First-principles data

With PBEsol, we obtain for YPd2Cd (space group P63/mmc) (under 9 GPa pressure) a lowest zone-center optical phonon frequency (negative if imaginary) of 61.25 cm-1.
With r²SCAN+U, we obtain for Nd5V2O12 (space group P-1) (remark: 4f levels left out) a convex hull distance ΔE_hull of 20 meV per atom, a density ρ of 6.20 g/cm³ and a non-4f contribution to the total magnetic moment of 0.00 μB per formula unit.
Calculations on BaLaCuS3 (space group Pnma) (temp. 600 K) with r²SCAN+rVV10 yield a cubic-to-harmonic force ratio in percent at classical thermal displacements of 28, a percent of heat-carrying phonon scattering due to four-phonon processes of 17 and a Wigner coherence term as a percentage of total κL of 22.
With PBEsol, we obtain for Ca2Ir4ZnGe3 (space group P-4m2) (remark: without LO-TO splitting) a top zone-centre optical mode of 289 cm-1.
With HSE12s, we obtain for VRh3 (space group R-3m) a cell volume per atom of 13 Å^3/atom. Experiment gives VRh3 (Pm-3m) a volume of 13.66 Å³/atom (diffraction).
Calculations on K3Cu2FeCl9 (space group P-3m1) with HSE06 yield a max abs(m) in Fe atomic spheres of 4.07 μB and a max abs(m) in Cu atomic spheres of 0.27 μB.
With PBEsol, we obtain for Co3CuAl3 (space group R3m) (-1.5% axial strain in the [0001] direction) (remark: doubtful) a ⟨ε⊥⟩ of 0.371 %.
With HSE06, we obtain for PaHTe2 (space group R3m) a calculated minimum direct band gap of 1.84 eV, a calculated energy gap including spin-orbit interaction of 1.33 eV and a calculated minimum direct band gap with spin-orbit coupling of 1.65 eV.
Calculations on Li substituting for Ga in GaN with r²SCAN, against HSE06's band edges yield an ionisation energy of the defect's deepest level with respect to the closer band edge of 1.32 eV.
Calculations on Mn2VS4 (space group P-1) with r²SCAN+rVV10 yield a largest atomic magnetic moment of 4.15 μB, a magnetization of 0.00 T and a ferromagnetic stabilization energy relative to the lowest competing magnetic order of -76 meV per magnetic atom.
Calculations on P42/mnm SnO2(110) on P63/m Ca5P3O12F(11-20) with r²SCAN+rVV10 with HSE06 band edges yield an Ev(SnO2) - Ev(Ca5P3O12F) of 0.37 eV and an Ec(SnO2) - Ec(Ca5P3O12F) of -4.33 eV.
Calculations on ScMgInSn (space group Pmmm) with r2SCAN yield an unsigned quadrupole coupling constant (QCC) of Mg of 3.42 MHz, a Mg NQR frequency ν_NQR (highest line) of 0.971 MHz, an electric field gradient Vzz at In of -13.1 ×10²¹ V/m², an In quadrupolar asymmetry parameter ηQ of 0.61, an unsigned quadrupole coupling constant (QCC) of In of 245 MHz and an In NQR frequency ν_NQR (highest line) of 39.5 MHz.
Calculations on Co2Ni9As (space group P4/mmm) ((001) in-plane biaxial strain of -0.8%) with v2-sregTM yield a density of states within about 0.4 eV of the Fermi energy of 1.053 states/eV per atom, a spin polarization near EF of -60.75 % and a largest single-site spin moment (m_max) of 1.868 μB.
Calculations on PbSrPBr (space group R3m) with N12 yield a calculated minimum direct band gap of 1.549 eV.
Calculations on Nd2HfS5 (space group Pnma) (temp. 600 K) with r2SCAN yield a phonon thermal conductivity (κph) of 1.6 W/m·K, a κL (isotopically pure) of 1.6 W/m·K, a lattice thermal conductivity at a grain size of 100 nm of 1.3 W/m·K, a phonon thermal diffusivity of 0.84 mm²/s, a constant-volume volumetric heat capacity ρc_v of 1.89 MJ/(m³ K) and an anharmonic phonon line width in % of frequency (heat-capacity-weighted average) of 4.0.
Calculations on Ca2LaYS4 (space group P2/m) with r2SCAN yield an average Bader volume per Ca atom of 13.3 Å3, an average Bader volume per La atom of 22.0 Å3, an average Bader volume per Y atom of 15.9 Å3 and an average Bader volume per S atom of 30.1 Å3.